First-principles data

Q: What does r²SCAN give for LiLaMn2O6 (Pmc21)?
A: The D_calc is 5.59 g/cc, the energy relative to the most stable decomposition products is 89 meV/atom and the cohesive energy is 5.38 eV atom⁻¹.

Q: What does DFT-LDA give for InAl2Sb3 (P3m1)?
A: The harmonic average of the effective mass of holes over crystal directions is 0.128 m_e.

Q: What does GGA-PBEsol give for SiC (P3m1) (-2% uniaxial strain along [1-100])?
A: The cell length a is 3.041 angstrom, the lattice parameter c is 7.849 angstrom, the D_calc is 3.140 g/cc, the average nearest-neighbor distance ⟨d_NN⟩ is 1.785 angstrom, the min. Si–1NN distance is 1.872 angstrom and the largest Si–ligand distance in the first coordination shell is 1.896 angstrom.
Measurements on unstrained SiC (4H, P63mc) find a density of 3.2 g/cm³.

Task: estimate the GGA-PBE result for α-dilithium oxide.
Answer: average volume per atom 8.5 Å³ per atom
When Li2O (Fm-3m) is measured, the volume is 8.22 Å³/atom (diffraction).

Task: estimate the MACE-MPA-0 (machine-learned potential) result for AlBAs2 (R3m) (+1.6% biaxial strain in the (0001) plane, other dimensions held).
Answer: strain-induced change in total energy 4.740 meV/atom and ⟨σ_∥⟩ (tension positive) 2.441 GPa

Q: What does r2SCAN+U give for nickelous oxide (NiO) (R3m)?
A: The calculated min. direct gap is 3.45 eV.
As measured, NiO (R-3m) has a band gap of 4.0 eV (powder, O K-edge x-ray emission and absorption).

Task: estimate the GGA-PBE result for AsTe (Fm-3m) (+1.6% uniaxial strain along [111]).
Answer: strain-induced change in total energy 0.384 meV/atom and stress along the uniaxial loading direction (positive for tension) 0.555 GPa

Task: estimate the r2SCAN+rVV10 result for Na2LiI3 (Cmc2_1).
Answer: total (electronic + ionic) dielectric constant 5.4

Q: What does PBE+D4 give for zinc blende boron monophosphide (pressurized to 4 GPa)?
A: The calculated min. direct gap is 3.505 eV.
Experimentally, BP (F-43m) has a smallest direct gap of 4.25 eV (film, photo- and electroreflectance).

Q: What does r2SCAN+rVV10 give for rubidium germanium trichloride (RbGeCl3) (R3m)?
A: The D_calc is 2.98 g/cc, the energy relative to the most stable decomposition products is 36 meV/atom and the cohesive energy is 3.29 eV atom⁻¹.

Task: estimate the PET-MAD-S 1.6 (machine-learned potential) result for TiNbTaAl5 (P4/mmm).
Answer: formation energy -0.35 eV atom⁻¹

Q: What does PBE+D3(BJ) give for a sheet of MoSeTe (P63mc) (3 layers)?
A: The cleavage energy E_cl is 0.68 J/m2.

Q: What does SevenNet-0 (machine-learned potential) give for Ru2GeSi (Fm-3m)?
A: The lowest q = 0 optical phonon frequency ν_opt (minus sign if imaginary) is -62.67 1/cm.

Task: estimate the PBEsol+DMFT at 600 K result for Tl2CuO4 (Cmce) (double counting: following, kelvin: 600).
Answer: proportion of states on the magnetic ions at the poorer edge of the DMFT band gap, defined as 0 if the gap is absent or set by a broad band 0.0 %

Task: estimate the GGA-PBEsol result for Ga2SbN (P-4m2) (remark: doubtful: the cell and its end members may not have kept one structure).
Answer: formation energy referenced to the F-43m phases of GaSb and GaN 458.7 meV/atom

Q: What does r2SCAN with independent particles and HSE06's gap, at long wavelengths give for Pb2(BO3)F (P1) (gap: HSE06, wavelength: 589, thickness: 500)?
A: The n(0) (IPA) is 2.01 and the long-wavelength birefringence in the independent-particle approximation is 0.134.